Compound  Space group  Theory  Remark  Result  observed
cubic La2O3  -  r2SCAN meta-GGA  -  theoretical least direct gap 4.05 eV  La2O3 (C-form, Ia-3): optical gap = 5.6 eV (film, onset of strong absorption, UV absorption edge)
PtF4  P2_12_12_1  HSE06 hybrid DFT  -  theoretical least direct gap 3.16 eV; theoretical band gap with spin-orbit coupling 3.02 eV; theoretical least direct gap with spin-orbit coupling 3.02 eV  -
NbAg3Te2S2  Cmm2  HSE06 hybrid DFT  -  theoretical least direct gap 2.20 eV; theoretical band gap with spin-orbit coupling 1.66 eV; theoretical least direct gap with spin-orbit coupling 2.11 eV  -
Ti7La4Pb4O24  P-43m  r2SCANh  -  theoretical least direct gap 3.11 eV; density 7.20 g/cm³  -
AlGa2N3  Imm2  HSE06 hybrid DFT  -  theoretical least direct gap 3.77 eV; theoretical band gap with spin-orbit coupling 3.76 eV  AlGa2N3 (alloy, P63mc): band gap = 4.09 eV (film, photoluminescence peak)
GaCsI4  I-4  HSE06 hybrid DFT  -  theoretical least direct gap 3.95 eV; theoretical band gap with spin-orbit coupling 3.34 eV; theoretical least direct gap with spin-orbit coupling 3.72 eV  -
Pt4Br5F11  P1  r2SCAN+rVV10  -  theoretical least direct gap 1.46 eV; theoretical band gap with spin-orbit coupling 1.29 eV  -
Ga2SrO4  Ama2  HSE06 hybrid DFT  -  theoretical least direct gap 4.52 eV; theoretical band gap with spin-orbit coupling 4.52 eV  Ga2SrO4 (phase not stated): optical gap = 4.7 eV (optical absorption)
GaScZnO4  C2/m  HSE06 hybrid DFT  -  theoretical least direct gap 4.51 eV  -
Sn2Li2Te3  R-3m  HSE06+D3  -  theoretical least direct gap 0.87 eV; density 5.64 g/cm³; energy above competing phases 47 meV/atom  -
Dy2BaS4  Pnma  HSE06 hybrid DFT  4f levels left out  theoretical least direct gap 2.58 eV  -
HfCu2Fr2Se4  C222  HSE06 hybrid DFT  -  theoretical least direct gap 3.03 eV; theoretical band gap with spin-orbit coupling 2.73 eV; theoretical least direct gap with spin-orbit coupling 3.02 eV  -
HfPdTe2  P2_1/c  r2SCAN+rVV10  -  theoretical least direct gap 0.14 eV; theoretical band gap with spin-orbit coupling 0.00 eV  -
TlNbB2O6  Pna21  HSE06 hybrid DFT  -  theoretical least direct gap 4.89 eV; theoretical band gap with spin-orbit coupling 4.69 eV; theoretical least direct gap with spin-orbit coupling 4.77 eV  -
Sn2PdSr2O8  C2/m  HSE06 hybrid DFT  -  theoretical least direct gap 3.86 eV; theoretical band gap with spin-orbit coupling 3.83 eV; theoretical least direct gap with spin-orbit coupling 3.86 eV  -
MnGa2F6  C2/c  HSE06 hybrid DFT  -  theoretical least direct gap 5.38 eV  -